| crystal | symmetry | method | result | observed |
|---|---|---|---|---|
| hexagonal NTi₃ | P6₃22 | r2SCAN meta-GGA | a-axis plasma energy 1.3 eV; c-axis plasma frequency 2.6 eV | - |
| cubic MgNi₂Sn | Fm-3m | r2SCAN meta-GGA | plasma energy ħω_p 6.5 eV; v_F,rms 0.70 ×10⁶ m/s; sum of the spin-up and spin-down DOS at the Fermi energy 0.47 per eV per atom; electron–phonon coupling constant λ 0.33; transport EPC parameter 0.37; λ_tr-weighted median phonon energy 13 meV | - |
| tetragonal MoNZr | P4/nmm | r2SCAN meta-GGA | a-axis plasma energy 5.2 eV; c-axis plasma frequency 4.7 eV | - |
| tetragonal BiMgZr | P4/nmm | r2SCAN meta-GGA | plasma energy ħω_p 2.9 eV; v_F,rms 0.59 ×10⁶ m/s; ω_log 15 meV; α²F(ω)/ω-weighted RMS phonon energy 18 meV; λ⟨ω²⟩ 37 meV²; phonon energy at which the cumulative electron-phonon coupling λ(ω) reaches half its total 19 meV | - |
| cubic Al₂Dy₃Ni₆ | Im-3m | r2SCAN meta-GGA | plasma energy ħω_p 2.2 eV; v_F,rms 0.23 ×10⁶ m/s; sum of the spin-up and spin-down DOS at the Fermi energy 0.54 per eV per atom; electron–phonon coupling constant λ 0.33; transport EPC parameter 0.30; λ_tr-weighted median phonon energy 18 meV | - |
| tetragonal Nb₂Te | P4/nmm | r2SCAN meta-GGA | plasma energy ħω_p 2.3 eV; v_F,rms 0.22 ×10⁶ m/s; sum of the spin-up and spin-down DOS at the Fermi energy 0.93 per eV per atom; electron–phonon coupling constant λ 1.07; transport EPC parameter 1.14; λ_tr-weighted median phonon energy 12 meV | - |
| tetragonal zirconium silicon sulfide (ZrSiS) | P4/nmm | r2SCAN meta-GGA | plasma energy ħω_p 2.5 eV; v_F,rms 0.61 ×10⁶ m/s; ω_log 30 meV; α²F(ω)/ω-weighted RMS phonon energy 33 meV; λ⟨ω²⟩ 120 meV²; phonon energy at which the cumulative electron-phonon coupling λ(ω) reaches half its total 33 meV | plasma energy = 1.08 eV (along c, by polarised reflectivity) |
| hexagonal Mg₂Pd₃Zr₃ | P6₃/mcm | r2SCAN meta-GGA | a-axis plasma energy 2.5 eV; c-axis plasma frequency 3.4 eV | - |
| tetragonal Cu₂NiZn | P4/mmm | r2SCAN meta-GGA | plasma energy ħω_p 6.0 eV; v_F,rms 0.81 ×10⁶ m/s; sum of the spin-up and spin-down DOS at the Fermi energy 0.24 per eV per atom; electron–phonon coupling constant λ 0.12; transport EPC parameter 0.13; λ_tr-weighted median phonon energy 18 meV | - |
| orthorhombic CGaNb₃ | Cmcm | r2SCAN meta-GGA | a-axis plasma energy 3.6 eV; ω_p (E ∥ b) 2.6 eV; c-axis plasma frequency 3.7 eV | - |
| tetragonal P₃Pd₇ScSr₂ | I-4m2 | r2SCAN meta-GGA | a-axis plasma energy 3.7 eV; c-axis plasma frequency 1.2 eV | - |
| fcc lithium metal | - | r2SCAN meta-GGA | plasma energy ħω_p 6.9 eV; v_F,rms 0.90 ×10⁶ m/s; sum of the spin-up and spin-down DOS at the Fermi energy 0.47 per eV per atom; electron–phonon coupling constant λ 0.37; transport EPC parameter 0.38; λ_tr-weighted median phonon energy 21 meV | Li (Im-3m): plasma energy = 6.4 eV (by fitting optical data); Li (phase not stated): electron–phonon coupling constant = 0.4 (recommended thermodynamic lambda) |